DFT results

[r²SCAN] KScGe2O6 [C2/c]: field gradient Vzz (K) = 1.97 ×10²¹ V/m², field gradient's asymmetry (K) = 0.65, quadrupole coupling size (K) = 2.87 MHz, highest NQR line (K) = 1.53 MHz, field gradient Vzz (Sc) = 1.86 ×10²¹ V/m², field gradient's asymmetry (Sc) = 0.65
[HSE06] CsAuCl4 [C2/c]: computed least direct gap = 3.08 eV, computed band gap with spin-orbit coupling = 3.02 eV, computed least direct gap with spin-orbit coupling = 3.07 eV
[r2SCAN+rVV10 with HSE06 band edges] SiSeS [Cmmm], H_i defect, optimal growth conditions for forming the defect: formation energy with Fermi level at valence band top (charge +1) = 0.14 eV, formation energy with Fermi level at valence band top (charge -1) = 3.60 eV
[HISS] NbRuNiAl(110) [F-43m], slab thickness = 10.7 Å: density of states within about 0.2 eV of the Fermi level = 0.536 states/eV per atom
[r²SCAN] diamond cubic Si [Fd-3m], Ge on Si's site next to Zn on Si's site: transition level above valence band (0/-1) = 0.19 eV, transition level above valence band (-1/-2) = 0.48 eV
[SevenNet-0 (machine-learned potential)] TaVO5(100) [P4/n], slab thickness = 13.6 Å: surface energy = 0.6 J/m2
[r2SCAN+rVV10 with HSE06 band edges] La3Au3Bi4 [I-43d], v_La defect, optimal growth conditions for forming the defect: formation energy with Fermi level in mid gap = 1.84 eV
[r²SCAN] LiO2 [Fdd2], ISPIN = 1: volume = 9 Å³/atom [observed: LiO2 (Fm-3m): volume = 8.59 Å³/atom (diffraction)]